Experiment gives Ni2P (hexagonal, P-62m) a formation enthalpy of -0.6388 eV/atom (298 K).
Q: What does DFT-r2SCAN give for Ni2P (Fm-3m)?
A: The E_f is -0.52 eV/atom.

Q: What does DFT-r2SCAN give for Mg2Rh3Al2 (R-3m)?
A: The computed energy band gap is 0.00 eV.

Task: estimate the DFT-PBEsol result for Zr2CB (P-3m1).
Answer: mean atomic volume 13.5 Å3/atom

Q: What does DFT-PBE give for Sc2Rh6B (#225)?
A: The E_f is -0.76 eV/atom.

Task: estimate the DFT-PBEsol result for fluorite-type vanadium dihydride.
Answer: bulk modulus K 191 GPa

As measured, Mg0.5Zn0.5O (alloy, P63mc) has a band gap of 4.5 eV (film).
Task: estimate the HSE06@PBE result for ordered Mg0.5Zn0.5O (#156).
Answer: computed direct gap E_g,dir 3.592 eV

Task: estimate the DFT-PBE result for LuYBi2 (#166).
Answer: crystal density 9.12 g/cm^3, E_compound − E_competing phases 0 meV per atom, crystal binding energy relative to isolated atoms 4.17 eV/atom and DOS at E_F 0.15 per eV per atom

Task: estimate the r²SCAN+rVV10 result for Zr5Sb3 (#193) (non-spin-polarized).
Answer: mean atomic volume 22.3 Å3/atom